Computed values

Compound, Space group, Functional, Lowest direct quasiparticle bandgap at the evGW₀ level [eV], experiment
Y(OH)F2·H2O, Pnma, evGW0 from r²SCAN, 10.20, -
As4CdMgSi2, I-4, evGW0 from r²SCAN, 2.20, -
AsBaK, F-43m, evGW0 from r²SCAN, 2.44, -
α-CdSO4, Pmn21, evGW0 from PBE, 6.77, -
MgZn3O4, Pm-3m, evGW0 from r²SCAN, 5.07, "Mg0.25Zn0.75O (alloy, wurtzite, P63mc): band gap = 3.8 eV (film, 300 K, optical absorption)"
Mg2ZnBN3, P63/mmc, evGW0 from r²SCAN, 2.81, -
TlAlTe2, I4/mcm, evGW0 from PBE, 1.31, -